{"formula": "tetragonal Ga4P3As", "sg": "P-4m2", "xc": "PET-OMAD-S (machine-learned potential)", "incompressibility [GPa]": 74}
{"formula": "fcc metallic lead", "xc": "PET-OMAD-S (machine-learned potential)", "incompressibility [GPa]": 39, "experiment": "bulk modulus = 45.8 GPa (cast)"}
{"formula": "TaMoN", "sg": "R3m", "xc": "DFT (r2SCAN)", "incompressibility [GPa]": 300}
{"formula": "ZrHg3SnTe", "sg": "P4/nmm", "xc": "DFT (r2SCAN)", "incompressibility [GPa]": 34}
{"formula": "orthorhombic Na2CuP", "sg": "Cmcm", "xc": "DFT (r2SCAN)", "incompressibility [GPa]": 38}
{"formula": "chalcopyrite copper indium telluride", "xc": "DFT (r2SCAN)", "incompressibility [GPa]": 49, "experiment": "bulk modulus = 36 GPa"}
{"formula": "zinc-blende GaSb", "sg": "F-43m", "case": "-1% biaxial strain in the (001) plane", "xc": "DFT (PBEsol)", "incompressibility [GPa]": 55, "experiment": "unstrained GaSb (F-43m): bulk modulus = 57 GPa"}
{"formula": "hexagonal YZn5", "sg": "P6/mmm", "xc": "DFT (PBEsol)", "incompressibility [GPa]": 94}